DFT (PBEsol) predicts that Al2GaP2As (I-4m2) has a lowest Γ-point phonon frequency excluding acoustic modes (imaginary reported as negative) of 90.94 cm⁻¹, an α_V/3 (300 K) of 3.880 ppm/K, a mean Gruneisen parameter ⟨γ⟩ (300 K) of 0.557, a heat capacity C_p at 300 K of 129.42 J/(mol K) and a S(298.15 K) of 150.84 J/(mol K).
In the lab, Ru (P63/mmc) at ambient pressure shows a linear thermal expansion coefficient of 6.4 10⁻⁶/K (polycrystal, 298 K, CRC Handbook value), a linear thermal expansion coefficient of 8.7 10⁻⁶/K (along c, 300 K) and a heat capacity of 24.2 J/(mol K) (298 K). In the lab, Ru (hcp, P63/mmc) at ambient pressure shows a linear thermal expansion coefficient of 6.7 10⁻⁶/K (in the basal plane, 300 K). DFT (PBEsol) gives Ru (at 4.5 GPa) a lowest Γ-point phonon frequency excluding acoustic modes (imaginary reported as negative) of 200.0 cm⁻¹, an α_V/3 (300 K) of 5.373 ppm/K, a linear thermal expansion coefficient perpendicular to the c axis at 300 K of 4.822 ppm/K, a c-axis coefficient of thermal expansion (CTE) at 300 K of 6.473 ppm/K, a mean Gruneisen parameter ⟨γ⟩ (300 K) of 2.019 and a heat capacity C_p at 300 K of 23.64 J/(mol K).